We ran r2SCAN+D3 on Ba3P3O10Cl (Pca2_1) and found that its cell length a is 14.186 angstrom, its unit cell dimension b is 5.574 angstrom and its unit-cell edge length c is 14.140 angstrom. Measurements on Ba3P3O10Cl (Pca21) find a = 14.277, b = 5.597, c = 14.159 Å (293 K, diffraction, on the paper's own axes).

When the Al(Mg) defect in MgTiTa intermetallic (P4/nmm) (12.5% Al-doped) is calculated with DFT-r2SCAN, the cell length a is 3.293 angstrom, the unit-cell edge length c is 10.44 angstrom, the mean distance between the dopant and its 13 nearest neighbours is 3.093 angstrom and the lattice volume change on a per-atom basis is -1.762 %.

When potassium chloride (KCl2) (C2/m) is calculated with r2SCAN+D3(BJ), the cell length a is 19.72 angstrom, the unit cell dimension b is 4.310 angstrom, the unit-cell edge length c is 4.404 angstrom, the crystallographic density Dx is 1.961 g/cc, the average nearest-neighbor distance ⟨dNN⟩ is 2.666 angstrom and the lattice angle β of the conventional cell is 95.45 degrees.

We ran DFT-r2SCAN on zirconium phosphide (Zr2P) (P4/nmm) and found that its cell length a is 3.847 angstrom, its unit-cell edge length c is 7.543 angstrom, its crystallographic density Dx is 6.348 g/cc, its average nearest-neighbor distance ⟨dNN⟩ is 2.732 angstrom and its average bond length from P to its 9 closest atoms is 2.802 angstrom.

When SiSn (P63mc) (at 1 GPa) is calculated with DFT-PBEsol, the cell length a is 4.203 angstrom, the unit-cell edge length c is 6.927 angstrom, the crystallographic density Dx is 4.601 g/cc, the average nearest-neighbor distance ⟨dNN⟩ is 2.578 angstrom, the distance from silicon to the closest atom in its first coordination shell is 2.578 angstrom and the longest Si–neighbour distance in the first coordination sphere is 2.591 angstrom.

We ran DFT-r2SCAN on the Zr(Ti) defect (site 1 of 2) in HfTi2SiC4 (P3m1) (1 out of 8) and found that its cell length a is 3.379 angstrom, its unit-cell edge length c is 10.71 angstrom, its mean distance between the dopant and its 4 nearest neighbours is 2.148 angstrom and its lattice volume change on a per-atom basis is 1.625 %.

When rhombohedral LaGaO3 (4.5 GPa) is calculated with DFT-HSE06, the cell length a is 5.492 angstrom, the unit-cell edge length c is 13.22 angstrom, the crystallographic density Dx is 7.405 g/cc, the average nearest-neighbor distance ⟨dNN⟩ is 2.049 angstrom, the distance from gallium to the closest atom in its first coordination shell is 1.962 angstrom and the longest Ga–neighbour distance in the first coordination sphere is 1.962 angstrom. Experiment gives LaGaO3 (high-temperature, LaAlO3 type, R-3c) at ambient pressure a = 5.579, c = 13.54 Å (high-temperature phase, hexagonal axes). Experiment gives LaGaO3 (perovskite, Pnma) at ambient pressure a density of 7.208 g/cm³ (from unit-cell volume).

When barium lead oxide (Ba4PbO5) (I4) (biaxially strained by +3% in the (001) plane) is calculated with DFT-r2SCAN, the cell length a is 8.850 angstrom, the unit-cell edge length c is 5.477 angstrom, the crystallographic density Dx is 6.477 g/cc, the average nearest-neighbor distance ⟨dNN⟩ is 2.606 angstrom, the distance from lead to the closest atom in its first coordination shell is 2.150 angstrom and the longest Pb–neighbour distance in the first coordination sphere is 2.150 angstrom.